Calculated properties

At the r2SCAN level, Pd3 Sr3 Zn2 (Cmcm) shows an energy above hull (E_hull) of 20 meV per atom, a cohesive energy of the solid of 3.15 eV/atom, a DOS at EF of 0.40 per eV per atom, a bare linear specific-heat coefficient γb of 7.60 mJ/(mol K²) and a density ρ of 6.25 g cm⁻³.
According to r2SCAN+U, Ag2 Cr1 O2 (P-3m1) has an energy above hull (E_hull) of 21 meV per atom, a DOS at EF of 0.31 per eV per atom, a bare linear specific-heat coefficient γb of 3.60 mJ/(mol K²) and a density ρ of 7.61 g cm⁻³.
According to r2SCAN, HgVS2 (Pmc21) has an energy above hull (E_hull) of 36 meV per atom, a cohesive energy of the solid of 3.57 eV/atom, a DOS at EF of 0.18 per eV per atom, a bare linear specific-heat coefficient γb of 1.68 mJ/(mol K²), a density ρ of 6.41 g cm⁻³ and a ΔEf with SOC of -0.801 eV/atom.
At the r2SCAN level, Co1 Fe3 Ga1 (Cm) shows an energy above hull (E_hull) of 57 meV per atom, a cohesive energy of the solid of 4.43 eV/atom, a DOS at EF of 0.44 per eV per atom, a bare linear specific-heat coefficient γb of 5.25 mJ/(mol K²) and a density ρ of 8.23 g cm⁻³.
At the r2SCAN+rVV10 level, PdSe2 (palladium diselenide) (Cmce) shows an energy above hull (E_hull) of 26 meV per atom, a cohesive energy of the solid of 3.58 eV/atom, a DOS at EF of 0.30 per eV per atom, a bare linear specific-heat coefficient γb of 2.13 mJ/(mol K²) and a density ρ of 6.93 g cm⁻³. When PdSe2 (distorted pyrite-type orthorhombic, Pbca) is measured, the density is 6.77 g/cm³.
At the r2SCAN level, Cu1 Ir1 Sc3 (Cmcm) shows an energy above hull (E_hull) of 57 meV per atom, a cohesive energy of the solid of 5.20 eV/atom, a DOS at EF of 0.66 per eV per atom, a bare linear specific-heat coefficient γb of 7.80 mJ/(mol K²), a density ρ of 6.94 g cm⁻³ and a ΔEf with SOC of -0.577 eV/atom.
At the r2SCAN level, Ti1 V1 (Pm) shows an energy above hull (E_hull) of 34 meV per atom, a cohesive energy of the solid of 4.66 eV/atom, a DOS at EF of 0.92 per eV per atom, a bare linear specific-heat coefficient γb of 4.36 mJ/(mol K²) and a density ρ of 5.15 g cm⁻³. In experiments on Ti0.5V0.5 (alloy, bcc, Im-3m), the Sommerfeld coefficient is 10.5 mJ/(mol K²).
At the r2SCAN level, NiPt (P4/nmm) shows an energy above hull (E_hull) of 70 meV per atom, a cohesive energy of the solid of 5.23 eV/atom, a DOS at EF of 0.83 per eV per atom, a bare linear specific-heat coefficient γb of 3.92 mJ/(mol K²), a density ρ of 16.14 g cm⁻³ and a ΔEf with SOC of -0.055 eV/atom. Experiment gives NiPt (P4/mmm) a formation enthalpy of -19 kJ/mol, or -0.096 eV/atom (298 K, calorimetry). Experiment gives Pt0.5Ni0.5 (alloy, disordered fcc, Fm-3m) a Sommerfeld coefficient of 12.81 mJ/(mol K²) (polycrystal, disordered, low-temperature specific heat).
At the r2SCAN level, La2PdAu3As4 (P-4m2) shows an energy above hull (E_hull) of 125 meV per atom, a cohesive energy of the solid of 4.08 eV/atom, a DOS at EF of 0.30 per eV per atom, a bare linear specific-heat coefficient γb of 7.1 mJ/(mol K²), a density ρ of 9.93 g cm⁻³ and a ΔEf with SOC of -0.724 eV/atom.
At the r2SCAN level, Au4 In1 P10 (R3m) shows an energy above hull (E_hull) of 18 meV per atom, a cohesive energy of the solid of 3.47 eV/atom, a DOS at EF of 0.32 per eV per atom, a bare linear specific-heat coefficient γb of 11.2 mJ/(mol K²), a density ρ of 6.92 g cm⁻³ and a ΔEf with SOC of -0.157 eV/atom.
At the r2SCAN level, hexagonal Laves phase WBe2 shows an energy above hull (E_hull) of 0.0 meV per atom, a cohesive energy of the solid of 5.51 eV/atom, a DOS at EF of 0.31 per eV per atom, a bare linear specific-heat coefficient γb of 2.19 mJ/(mol K²), a density ρ of 10.75 g cm⁻³ and a ΔEf with SOC of -0.315 eV/atom. Experiment gives it a density of 10.744 g/cm³ (X-ray density).
At the r2SCAN level, Cu1 Li3 P3 (C2/m) shows an energy above hull (E_hull) of 10 meV per atom, a cohesive energy of the solid of 3.25 eV/atom, a DOS at EF of 0.18 per eV per atom, a bare linear specific-heat coefficient γb of 2.94 mJ/(mol K²) and a density ρ of 2.82 g cm⁻³.
At the r2SCAN level, Co13 Ni16 (I-43m) shows an energy above hull (E_hull) of 83 meV per atom, a cohesive energy of the solid of 4.63 eV/atom, a DOS at EF of 0.83 per eV per atom, a bare linear specific-heat coefficient γb of 56.5 mJ/(mol K²) and a density ρ of 9.04 g cm⁻³.
At the r2SCAN level, ordered Hf0.25Zr0.75Mn2 (R3m) shows an energy above hull (E_hull) of 35 meV per atom, a cohesive energy of the solid of 4.25 eV/atom, a DOS at EF of 0.71 per eV per atom, a bare linear specific-heat coefficient γb of 5.01 mJ/(mol K²), a density ρ of 7.53 g cm⁻³ and a ΔEf with SOC of -0.143 eV/atom.
According to r2SCAN, Co30 P19 Tm6 (P-6) has an energy above hull (E_hull) of 7 meV per atom, a DOS at EF of 0.33 per eV per atom, a bare linear specific-heat coefficient γb of 42.9 mJ/(mol K²), a density ρ of 8.65 g cm⁻³ and a net non-4f magnetic moment of 8.81 μB per formula unit.
At the r2SCAN level, C4 Ca5 S1 (Cm) shows an energy above hull (E_hull) of 119 meV per atom, a cohesive energy of the solid of 4.94 eV/atom, a DOS at EF of 0.37 per eV per atom, a bare linear specific-heat coefficient γb of 8.8 mJ/(mol K²) and a density ρ of 2.05 g cm⁻³.
According to r2SCAN+rVV10, Ce3 Sb1 Se2 (P-3m1) has an energy above hull (E_hull) of 8 meV per atom, a cohesive energy of the solid of 5.41 eV/atom, a DOS at EF of 0.64 per eV per atom, a bare linear specific-heat coefficient γb of 9.06 mJ/(mol K²), a density ρ of 6.63 g cm⁻³ and a ΔEf with SOC of -1.869 eV/atom.
According to r2SCAN, LaCoIrGe2 (I-4m2) has an energy above hull (E_hull) of 26 meV per atom, a cohesive energy of the solid of 5.40 eV/atom, a DOS at EF of 0.54 per eV per atom, a bare linear specific-heat coefficient γb of 6.35 mJ/(mol K²), a density ρ of 9.73 g cm⁻³ and a ΔEf with SOC of -0.687 eV/atom.
According to r2SCAN, Al1 Ba1 F1 Ge1 (P4/nmm) has an energy above hull (E_hull) of 0.0 meV per atom, a cohesive energy of the solid of 4.50 eV/atom, a DOS at EF of 0.12 per eV per atom, a bare linear specific-heat coefficient γb of 1.08 mJ/(mol K²) and a density ρ of 4.81 g cm⁻³.
At the r2SCAN level, Ta2MoPd (P4/mmm) shows an energy above hull (E_hull) of 84 meV per atom, a cohesive energy of the solid of 6.61 eV/atom, a DOS at EF of 0.80 per eV per atom, a bare linear specific-heat coefficient γb of 7.52 mJ/(mol K²), a density ρ of 14.12 g cm⁻³ and a ΔEf with SOC of -0.207 eV/atom.
According to r2SCAN, Hf3 Sn1 (Pm-3m) has an energy above hull (E_hull) of 23 meV per atom, a cohesive energy of the solid of 5.85 eV/atom, a DOS at EF of 0.63 per eV per atom, a bare linear specific-heat coefficient γb of 5.96 mJ/(mol K²), a density ρ of 12.61 g cm⁻³ and a ΔEf with SOC of -0.266 eV/atom.
At the r2SCAN level, Mo1 Nb6 Ti1 (Cmmm) shows an energy above hull (E_hull) of 19 meV per atom, a cohesive energy of the solid of 6.13 eV/atom, a DOS at EF of 1.21 per eV per atom, a bare linear specific-heat coefficient γb of 22.80 mJ/(mol K²) and a density ρ of 8.29 g cm⁻³.
At the r2SCAN level, Al16 Rh7 Sc6 (Fm-3m) shows an energy above hull (E_hull) of 4 meV per atom, a cohesive energy of the solid of 5.02 eV/atom, a DOS at EF of 0.47 per eV per atom, a bare linear specific-heat coefficient γb of 32.5 mJ/(mol K²) and a density ρ of 5.08 g cm⁻³.
According to r2SCAN, Ir1 La1 (P6_3/mmc) has an energy above hull (E_hull) of 0.0 meV per atom, a cohesive energy of the solid of 6.33 eV/atom, a DOS at EF of 0.35 per eV per atom, a bare linear specific-heat coefficient γb of 1.68 mJ/(mol K²), a density ρ of 10.96 g cm⁻³ and a ΔEf with SOC of -0.756 eV/atom.